Simulation summary

According to r²SCAN+U, K2BaMnV2O8 in P-3m1 (remark: the magnetic order is undecided) has a net magnetization of 0.36 μB/atom. At the Vashishta (force field) level, InP (-0.75% biaxial strain in the (111) plane) shows a mean atomic volume of 25.0 Å3/atom. Experiment gives unstrained InP (F-43m) a volume of 25.03 Å³/atom (diffraction).